Benchmark for NdS (Fm-3m)

Volume: calculated: SCAN 23.79 Å³/atom; PBE+U 23.7 Å³/atom; PBEsol+U 22.8 Å³/atom; DFT (PBE) 24.18 Å³/atom; r2SCAN meta-GGA 24.04 Å³/atom; CHGNet 0.3.0 (machine-learned potential) 23.79 Å³/atom; MACE-MPA-0 (machine-learned potential) 23.81 Å³/atom; PET-OMat-S (machine-learned potential) 23.79 Å³/atom | lab: 23.16 Å³/atom (diffraction); 22.92 Å³/atom (diffraction); 23.03 Å³/atom (diffraction); 23.33 Å³/atom (diffraction)
Lattice constant a: calculated: DFT (PBE) 5.783 Å; DFT (PBEsol) 5.674 Å | lab: 5.681 Å (NaCl type); 5.694 Å (powder X-ray diffraction); 5.69 Å (NaCl type); 5.689 Å (NaCl type, 298 K)
Thermal expansion at 300 K: calculated: DFT (PBEsol) 10.8 10⁻⁶/K; PBEsol, quasi-harmonic to first order 10.2 10⁻⁶/K | lab: 15.35 10⁻⁶/K (300 to 1350 K, dilatometry)
Heat capacity at 300 K: calculated: PBEsol, quasi-harmonic to first order, at constant pressure, with the electrons' part, if any 47.8 J/(K mol NdS) | lab: 11.454 cal/(mol K) (heat capacity, 293 K)